Computed values

Task: estimate the r²SCAN+SOC result for ScMn₃B₂ (P6/mmm, No. 191).
Answer: magnetocrystalline anisotropy K -1.09 MJ/m³, MAE -0.15 meV per magnetic atom and spin magnetization 1.05 T

Task: estimate the mBEEF result for ordered W₀.₅Mo₀.₅GeSi (P4/mmm, No. 123).
Answer: DOS within ~0.4 eV of EF 0.159 states/eV per atom

Task: estimate the r2SCAN result for Y₂PtSn(100) (P2₁/m, No. 11) (Y termination above Y and PtSn).
Answer: work function 3.1 eV

In experiments on SnSe2 (P-3m1), the volume is 25.64 Å³/atom (diffraction).
Task: estimate the r2SCAN result for SnSe₂ (Fd3̄m, No. 227).
Answer: cell volume per atom 27 Å³/atom